With r2SCAN, we obtain for SrNiZn (P-6m2, no. 187) a formation energy per atom of -0.12 eV per atom.
With Boltzmann equation in r2SCAN, with Ca's mass set to 87.6, we obtain for CaZrN$_2$ (R-3m, no. 166) (temperature: 300, mass of: Ca, mass: 87.6) an orientation-averaged phonon thermal conductivity at room temperature from the Boltzmann transport equation using r²SCAN and a modified mass for one element of 13.34 W/mK, a phonon thermal conductivity κ$_{ph}$ in the highest-κ direction at room temperature, from the Boltzmann equation with r2SCAN and a modified mass for one element of 14.22 W/mK, a smallest principal component of the lattice thermal conductivity tensor at room temperature from the Boltzmann transport equation with r²SCAN and a modified mass for one element of 11.57 W/mK, a ratio of κ$_{ph}$ along the most conductive direction to that along the least conductive at room temperature with one element assigned a different mass (Boltzmann transport, r²SCAN meta-GGA) of 1.23, a mean phonon thermal conductivity of the isotopically pure crystal at room temperature from the Boltzmann transport equation in r2SCAN, with the mass of one element altered of 13.83 W/mK and a mean phonon Γ/ω at room temperature (r2SCAN BTE, atomic mass of one species altered) of 2.20 %.
Calculations on Y$_2$CBi (P6$_3$/mmc, no. 194) with r2SCAN yield a density of electronic states at ε$_F$ of 0.27 per eV per atom.
Calculations on CuS (C2/m, no. 12) with PET-MAD-S 1.6 (machine-learned potential) yield a volume of 15.5 A^3/atom. When CuS (P63/mmc) is measured, the volume is 17.01 Å³/atom (diffraction).
With HSEsol, we obtain for Ti3Fe2Zn (P4/mmm) (at 2.5 GPa) a calculated E$_g$ of 0.00 eV.
Calculations on AgInSb (P4/nmm, no. 129) with PBEsol yield a formation energy per atom of 0.04 eV per atom.
Calculations on SrCuAl (P4/nmm, no. 129) with r2SCAN yield a number of 3d electrons per copper atom in filled states of 9.8, a centre of gravity of the occupied Cu 3d states with respect to the Fermi energy of -3.30 eV, a number of 3p electrons per aluminum atom in filled states of 2.7 and a centre of gravity of the occupied Al 3p states with respect to the Fermi energy of -2.76 eV.
With r2SCAN+rVV10, we obtain for FeCo(110) covered by Y$_2$C$_3$(110) an ideal work of separation (W$_{sep}$) of 2.66 J/m^2, a minimum atom–atom distance between film and substrate of 2.05 Å and a contact potential difference Φ(film) − Φ(substrate) of -1.92 eV.
With r2SCAN+rVV10, we obtain for GdSc2Se4 (P2/m) a formation energy per atom of -2.03 eV per atom.
With r2SCAN, we obtain for K2Ac2RhO7 (R-3c) a minimum Rh–O interatomic distance of 1.93 Å, a minimum Ac–O interatomic distance of 2.33 Å and a minimum K–O interatomic distance of 2.73 Å.
With LDA+U, we obtain for the (110) surface of K2PuCl6 (C2/m) (17.6 Å film) a largest local magnetic moment (spin contribution) of 4.000 μ_B.
With r2SCAN, we obtain for AgNbF6 (R-3) an E above hull of 5 meV/atom, a cohesive energy of the solid of 4.68 eV per atom and a volumetric mass density of 4.07 g/cc.
With HSE06, we obtain for P_Si at the NiSi$_2$(001)/Si(001) interface (1.69×10¹⁴ cm⁻²) (remark: the Fermi level reaches a band edge; an idealized interface; the same calculation in r2SCAN failed its lab check) an electron Schottky barrier height of -0.04 eV and a hole barrier height of 1.19 eV.
Calculations on CsCuICl$_6$ (P1, no. 1) with r2SCAN+rVV10 yield an electron effective mass m$_e$* (5° off the b-axis) of 12 m_e and an effective electron mass at 16° to the [111] direction of 18 m_e.
With r2SCAN, we obtain for ordered K$_{0.2}$Na$_{0.8}$Cl (Immm, no. 71) a volume of 24.0 A^3/atom.
With r2SCAN, we obtain for GdNi$_3$Al$_9$ (R32, no. 155) an average QTAIM atomic volume of Gd of 17.4 Å^3, an average QTAIM atomic volume of Ni of 29.1 Å^3 and an average QTAIM atomic volume of Al of 11.1 Å^3.